[r2SCAN+rVV10] Ba2TaSe2S2 (I4/mmm): mean atoms-in-molecules (AIM) charge on Ba = 1.48 e, mean atoms-in-molecules (AIM) charge on Ta = 1.95 e, mean atoms-in-molecules (AIM) charge on Se = -1.25 e, mean atoms-in-molecules (AIM) charge on S = -1.21 e
[BEEF-vdW] (110) orthorhombic SrMg₂Au surface (No. 63), 12.3 Å slab: work function Φ = 3.59 eV
[r2SCAN] orthorhombic ZrTa₃Ga₂ (No. 42), tin replacing tantalum (next to 4 Ga, 8 Ta and 3 Zr), 1 in every 18 substituted: substitutional energy = 1.11 eV
[r2SCAN + SOC] orthorhombic CoPt₂Zn (No. 65): magnetocrystalline anisotropy energy per unit volume = 1.50 MJ/m³, magnetocrystalline anisotropy (MCA) = 0.52 meV per magnetic atom
[r2SCAN+rVV10] Rb4Bi3UTe8 (R-3m): maximum sphere-projected spin moment = 2.76 μB
[PET-OMat-S (machine-learned potential)] Ni3HgAl2 (P4/mmm) (remark: without LO-TO splitting): ω_max(Γ) = 336 1/cm
[PBEsol] tetragonal NdMnGe (No. 129) (remark: not the ground state): length of lattice vector a = 3.966 Å, unit cell dimension c = 7.255 Å, crystallographic density Dx = 7.909 g/cc, average nearest-neighbor distance = 2.626 Å, mean nearest-neighbour (NN) distance of manganese for a coordination number of 4 = 2.451 Å [measured: a = 4.173 Å]
[HSE06] cubic CuCr₅S₈ (No. 216): calculated band gap in one spin channel = 2.49 eV
[r2SCAN] Li2La3Ga2Ge3O5 (R-3m): net spin moment = 0.00 μ_B/atom
[r2SCAN] tetragonal La₂Ag₄InGa₃ (No. 115): mean Bader atomic volume of lanthanum = 23.8 Å3, mean Bader atomic volume of silver = 22.7 Å3, mean Bader atomic volume of indium = 22.6 Å3, mean Bader atomic volume of gallium = 19.4 Å3
[r2SCAN] tetragonal Na₂SrIrO₄ (No. 119): energy above the ground-state hull = 45 meV atom⁻¹, cohesion energy = 4.58 eV atom⁻¹, crystallographic density Dx = 5.74 g/cc, E_form (SOC) = -1.777 eV atom⁻¹
[MACE-MPA-0 (machine-learned potential)] monoclinic Ba₂CaMgPt₄Ga₄ (No. 12): isotropic aggregate VS = 1.693 km s⁻¹, θD from the mean sound velocity = 199.1 K
[r2SCAN+rVV10] monoclinic Ag₂TcCl₄F₂ (No. 12): electron DOS effective mass = 9.1 m0, effective conduction band density of states (300 K) = 6.9e+20 cm^-3, energy separation to the next conduction band of the same spin = 0.61 eV, effective mass of holes = 4.8 m0, effective hole mass for density of states calculations = 8.5 m0, hole effective density of states (Nv) at 300 K = 6.2e+20 cm^-3
[r2SCAN] monoclinic K₂TlGaSe₆ (No. 8): calculated direct gap Eg,dir = 0.444 eV
[r2SCAN with HSE06 band edges] BaSi(PO4)2 (C2/m), interstitial Si: (2−/1−) thermodynamic transition level above the valence band edge = 5.70 eV, (2−/1−) thermodynamic transition level below the conduction band edge = 1.70 eV
[r2SCAN, with independent particles] hexagonal MnPtAl (No. 194): film k at 365 nm = 2.28, optical constant n of the film at a wavelength of 365 nm = 2.11
[r2SCAN] tetragonal Cu₃In (No. 139): bare intraband plasma frequency ħω_p = 9.20 eV, lowest principal unscreened plasma frequency = 9.14 eV, lowest plasmon excitation energy = 12.06 eV, negative of the ratio of the real to the imaginary part of the permittivity at 633 nm = 1.3, percentage of solar radiation absorbed by an opaque slab = 21 %, T_lum (film thickness 10 nm) = 39 %
[HSE06] Cu2HgPbSeTe3 (Cm): calculated band gap = 0.00 eV
[r2SCAN] Pd8Bi2Sb (C2/m): Pd 4d projected DOS at the Fermi level (states/eV per Pd atom) = 0.30, Bi 6s projected DOS at the Fermi level (states/eV per Bi atom) = 0.066, Bi 6p projected DOS at the Fermi level (states/eV per Bi atom) = 0.48, Sb 5s projected DOS at the Fermi level (states/eV per Sb atom) = 0.16, Sb 5p projected DOS at the Fermi level (states/eV per Sb atom) = 0.38
[r2SCAN] tetragonal MnFe₂Ir (No. 139): Mn-projected spin moment magnitude from a calculation with spin-orbit coupling = 3.55 μB, Fe-projected spin moment magnitude from a calculation with spin-orbit coupling = 2.94 μB, Ir-projected spin moment magnitude from a calculation with spin-orbit coupling = 0.33 μB, net spin magnetisation including spin-orbit coupling = 2.40 μB per formula unit
[r2SCAN+rVV10] monoclinic Bi₂Hg₄TaO₃F₇ (No. 7): shear modulus = 18 GPa, modulus of elasticity = 50 GPa
[r2SCAN and HSE06] orthorhombic Cu₃VO₆ (No. 36): static εr = 11.3
[r2SCAN] rhombohedral TiZn₆ (No. 166): Im ε_inter at ħω = 3 eV = 22, Im ε_inter at ħω = 5 eV = 9.8
[r2SCAN+rVV10] K2TeCl6 (P21/c): 1D u_rms(K) at 298 K = 0.221 Å, 1D u_rms(Cl) at 298 K = 0.204 Å
[r2SCAN] LiCePu2S4 (P2/m): Ce-projected spin moment magnitude from a calculation with spin-orbit coupling = 0.95 μB, Pu-projected spin moment magnitude from a calculation with spin-orbit coupling = 4.77 μB
[r2SCAN] orthorhombic Ni₁₄CuAl (No. 38): magnetic moment on the aluminum atom = -0.03 μB
[WC] trigonal TiTa₃C₂P₂ (No. 156): enthalpy of formation = -0.95 eV atom⁻¹
[r2SCAN] orthorhombic LaRh₅Sb₂ (No. 71): La 5d projected DOS at the Fermi level (states/eV per La atom) = 0.49, La 4f projected DOS at the Fermi level (states/eV per La atom) = 0.074, Rh 4d projected DOS at the Fermi level (states/eV per Rh atom) = 0.72, Sb 5s projected DOS at the Fermi level (states/eV per Sb atom) = 0.053, Sb 5p projected DOS at the Fermi level (states/eV per Sb atom) = 0.27
[r2SCAN] 6H-Ba₃NdRu₂O₉, neutral vacancy on the ruthenium sublattice, Ru-rich growth conditions: unrelaxed formation energy E_f = 9.33 eV
[r2SCAN with HSE06 band edges] perovskite lanthanum rhodium oxide, nitrogen replacing oxygen, 8d: 0.2, 0.55, 0.7: 0–0 transition energy for hole capture starting from charge state -1 = 1.56 eV, reorganization energy for hole capture by the q = -1 defect = 0.35 eV, mean phonon energy ħω for hole capture at q = -1 = 44 meV, lower limit of the Huang-Rhys parameter for hole capture at q = -1 = 8.1, crossing-point barrier for nonradiative multiphonon hole capture by the center in charge state -1 = 1.03 eV, peak emission energy Eem for hole capture at charge -1 (if radiative) = 1.21 eV
[PBEsol] monoclinic MnFe₃B₄ (No. 12): D(E) averaged from about 0.4 eV below to about 0.4 eV above EF = 0.663 states/eV per atom, spin polarization P close to the Fermi level = -36.30 %, largest atomic spin magnetic moment = 1.639 μB, E − E(Pmm2 ordering) = -3.214 meV atom⁻¹
[r2SCAN] (001) monoclinic Y₆As₃PSe₂ surface (No. 12), terminated by As over Y and Se and, on the other side, terminated by Y over Se: average surface energy = 1.50 J m-2, mean direction-averaged surface stress (tensile positive) = 0.3 N/m